{"formula": "Fe4AlSi3", "sg": "R3", "case": "(10-14) surface", "xc": "DFT (r2SCAN)", "surface formation energy [J/m^2]": 2.16}
{"formula": "Co1 O6 Pd1 Sr2", "sg": "P-1", "xc": "r2SCAN+U", "n(Co 3d) per atom summed over filled states": 6.8, "cobalt 3d band centre (filled states only, Fermi level at zero) [eV]": -4.76, "n(Pd 4d) per atom summed over filled states": 7.7, "palladium 4d band centre (filled states only, Fermi level at zero) [eV]": -4.15, "n(O 2p) per atom summed over filled states": 5.0, "oxygen 2p band centre (filled states only, Fermi level at zero) [eV]": -2.24}
{"formula": "Al4 As7 Ga2 Li1 Sn1", "sg": "R3m", "case": "temperature: 300", "xc": "hybrid DFT (HSE06)", "lattice thermal conductivity along the most conductive direction at 300 K from the Boltzmann transport equation with HSE06 [W/m·K]": 17.65, "isotropic average of κl at 300 K in the absence of isotopic disorder (HSE06 Boltzmann transport calculation) [W/m·K]": 12.77, "relative weight of the four-phonon channel in the scattering of phonons that carry heat, from HSE06-based Boltzmann transport at 300 K [%]": 13.0, "κ-weighted median phonon MFP (HSE06, BTE, 300 K) [nm]": 78.0, "a-axis lattice thermal conductivity at 300 K (BTE, HSE06) [W/m·K]": 17.65, "κph,b (300 K, HSE06 BTE) [W/m·K]": 17.65}
{"formula": "Ca1 Rh3 Sn6", "sg": "Cmcm", "xc": "DFT (r2SCAN)", "electric field gradient (EFG) Vzz at calcium nuclei [×10²¹ V/m²]": -1.12, "asymmetry parameter of the electric field gradient at Ca": 0.33, "Ca NQCC (absolute value) [MHz]": 1.10, "position of the highest-frequency peak in the calcium NQR spectrum [MHz]": 0.233}
{"formula": "Ag1 Pt5 Si1", "sg": "P4/mmm", "xc": "DFT (PBEsol)", "volume [A^3/atom]": 15.4}
{"formula": "Ni1 P2 Se6", "sg": "C2", "case": "holes", "xc": "HSE06 + SOC", "highest power factor normalised by the relaxation time at 300 K with a Seebeck coefficient of magnitude no less than 100 microvolts per K [×10¹⁰ W/(m K² s)]": 5.2, "highest power factor normalised by the relaxation time at 600 K with a Seebeck coefficient of magnitude no less than 100 microvolts per K [×10¹⁰ W/(m K² s)]": 19}
{"formula": "Cd1 La1 Se3 Tl1", "sg": "Cmcm", "xc": "r2SCAN+rVV10", "electric field gradient (EFG) Vzz at cadmium nuclei [×10²¹ V/m²]": -7.53, "asymmetry parameter of the electric field gradient at Cd": 0.04}
{"formula": "B2 Co5 Mn2 Si1", "sg": "P4/mbm", "xc": "DFT (r2SCAN)", "Mn 3d partial density of states at the Fermi level per eV per Mn atom": 0.32, "Co 3d partial density of states at the Fermi level per eV per Co atom": 0.52, "Si 3p partial density of states at the Fermi level per eV per Si atom": 0.16, "B 2p partial density of states at the Fermi level per eV per B atom": 0.12}
{"formula": "In1 Ti2", "sg": "I4/mmm", "xc": "DFT (r2SCAN)", "In NQCC (absolute value) [MHz]": 146, "position of the highest-frequency peak in the indium NQR spectrum [MHz]": 24.0}
{"formula": "Ir1 Pd1 Rh4", "sg": "P4/mmm", "xc": "DFT (r2SCAN)", "electronic DOS at the Fermi energy [per eV per atom]": 1.44}
{"formula": "Sb2TeSe2(0001) [R3m]/zinc telluride (110) [F-43m] heterojunction", "xc": "r2SCAN+rVV10 with HSE06 band edges", "conduction band discontinuity ΔEc (positive if higher in Sb2TeSe2) [eV]": -1.10}
{"formula": "Ag1 Mg1 O7 P2", "sg": "C2", "xc": "DFT (r2SCAN)", "highest lattice vibrational frequency [cm⁻¹]": 1228, "maximum longitudinal phonon frequency at the Gamma point [cm⁻¹]": 1217, "phonon band centre [cm⁻¹]": 481, "Debye temperature θD from the average phonon frequency [K]": 923, "width of the widest forbidden frequency range between phonon bands [cm⁻¹]": 185, "phonon zero-point energy EZP [meV/atom]": 89.4}
{"formula": "Hg1 Rb2 S4 Sn1", "sg": "C2", "xc": "hybrid DFT (HSE06)", "volume [A^3/atom]": 30.7}
{"formula": "C10H8Br2Fe", "sg": "P2_1", "case": "under an applied pressure of 1 GPa", "xc": "rVV10", "lowest ω_opt(Γ) (< 0 if imaginary) [cm⁻¹]": 35.18}
{"formula": "Ag2 Ba1 Sb1 Te4", "sg": "I222", "case": "Mössbauer signal from 121Sb nuclei", "xc": "r2SCAN+rVV10", "Sb IS vs. InSb [mm/s]": -4.76, "electric quadrupole interaction parameter eQV_zz for antimony [mm/s]": -0.59, "electric field gradient (EFG) Vzz at antimony nuclei [×10²¹ V/m²]": 1.34, "asymmetry parameter of the electric field gradient at Sb": 0.23}
{"formula": "purple plague (AuAl2)", "sg": "Fm-3m", "xc": "DFT (r2SCAN)", "wavelength of the dip in reflectivity [nm]": 530, "reflectance at the dip [%]": 16}
{"formula": "Nb3 Sb2 Ta3", "sg": "Pmm2", "xc": "DFT (r2SCAN)", "wavelength of the dip in reflectivity [nm]": 610, "reflectance at the dip [%]": 54}
{"formula": "O1 Sc6 Sn2", "sg": "P-3m1", "xc": "DFT (r2SCAN)", "B0 [GPa]": 85}
{"formula": "amorphous Ti57Si29Ta14 oxide", "xc": "r2SCAN+rVV10", "remark": "a learned potential made the glass; this method failed its lab check; its conductivities tend to be low", "thermal conductivity (Allen-Feldman, 100 K) [W/m·K]": 0.432, "thermal conductivity (Allen-Feldman, 150 K) [W/m·K]": 0.607, "thermal conductivity (Allen-Feldman, 200 K) [W/m·K]": 0.733, "thermal conductivity (Allen-Feldman, 250 K) [W/m·K]": 0.826, "thermal conductivity (Allen-Feldman, 400 K) [W/m·K]": 0.989, "thermal conductivity (Allen-Feldman, 500 K) [W/m·K]": 1.05}
{"formula": "ZrN", "sg": "P63/mmc", "xc": "r2SCAN, harmonic", "min. optical phonon freq. at Γ (DFT-r2SCAN, neg. if imag.) [cm⁻¹]": 181, "ω_max(Γ) (r2SCAN, no LO-TO splitting) [cm⁻¹]": 625, "minimum r2SCAN phonon frequency at cell-doubling zone-boundary points (negative if imaginary) [cm⁻¹]": 122, "r2SCAN imaginary soft-mode frequency (most negative value, 0 if none) [cm⁻¹]": 0, "maximum phonon frequency (r2SCAN) [cm⁻¹]": 637, "average phonon frequency (r2SCAN) [cm⁻¹]": 351}
{"formula": "hafnium nitride bromide", "sg": "Pmmn", "case": "(001) surface plane, terminated by Br over Hf", "xc": "r2SCAN+rVV10", "out-of-plane displacement of outer bromine atoms (positive away from the slab centre) [angstrom]": 0.01}
{"formula": "potassium triniobate", "sg": "Pmmn", "xc": "hybrid DFT (HSE06)", "low-frequency dielectric constant": 15.8}
{"formula": "Rh2 Sb1 Sc1", "sg": "P4/mmm", "xc": "DFT (r2SCAN)", "wavelength of the dip in reflectivity [nm]": 700, "reflectance at the dip [%]": 47}
{"formula": "aluminum tantalate", "sg": "I4_1md", "case": "temperature: 300", "xc": "DFT (r2SCAN)", "c-axis phonon thermal conductivity κph at T = 300 K (Boltzmann transport equation, r²SCAN meta-GGA) [W/m·K]": 10.64, "measured": "AlTaO4 (C2/m): thermal conductivity = 3.9 W/(m K) (polycrystal, 94.5% dense, 298 K, laser flash with DSC heat capacity)"}